Laboratory data

EuClF (P4/nmm, 6 atoms per cell) was studied experimentally, and its volume of the conventional unit cell equals 118 Å³. Al3P2H14O15F3 (P-1, 74 atoms per cell, diffraction) was studied experimentally, and its volume of the conventional unit cell equals 646 Å³. As measured, Na3SiTe3 (P21/c, Z = 4, diffraction) is found to have a volume of the conventional unit cell of 864 Å³. Cu7Te4 (P3m1, 22 atoms per cell, diffraction) was studied experimentally, and its volume of the conventional unit cell equals 429 Å³. EuI2 (P21/c, Z = 4, diffraction) was studied experimentally, and its volume of the conventional unit cell equals 492 Å³. As measured, NiAl2O4 (spinel, Fd-3m, 56 atoms per cell, powder, 298 K, partly inverse, inversion degree 0.857, synchrotron XRD Rietveld) is found to have a volume of the conventional unit cell of 521 Å³. Pr4Mn2As5 (P-3m1, Z = 1, powder X-ray diffraction) was studied experimentally, and its volume of the conventional unit cell equals 272 Å³. CoFe2O4 (spinel, Fd-3m, 56 atoms per cell, 298 K) was studied experimentally, and its volume of the conventional unit cell equals 588 Å³. YbCu (Pnma, Z = 4, diffraction) was studied experimentally, and its volume of the conventional unit cell equals 186 Å³. As measured, CsLa2Ag3Te5 (Cmcm, 44 atoms per cell, single crystal, 295 K, single-crystal X-ray diffraction) is found to have a volume of the conventional unit cell of 1440 Å³. As measured, CsAlF4 (I-4c2, Z = 20, diffraction) is found to have a volume of the conventional unit cell of 1860 Å³. As measured, Li2MoO4 (spinel, Fd-3m, Z = 8, high-temperature phase, phenakite type under normal conditions) is found to have a volume of the conventional unit cell of 600 Å³. VSe2 (1T, P-3m1, 3 atoms per cell) was studied experimentally, and its volume of the conventional unit cell equals 59 Å³. As measured, LiH2C2O3 (P21/c, 64 atoms per cell, 120 K, diffraction) is found to have a volume of the conventional unit cell of 567 Å³. As measured, Na3AlH6 (β, Fm-3m, 40 atoms per cell, high-temperature phase) is found to have a volume of the conventional unit cell of 466 Å³. Cs3Cr2Br9 (P63/mmc, 28 atoms per cell) was studied experimentally, and its volume of the conventional unit cell equals 912 Å³.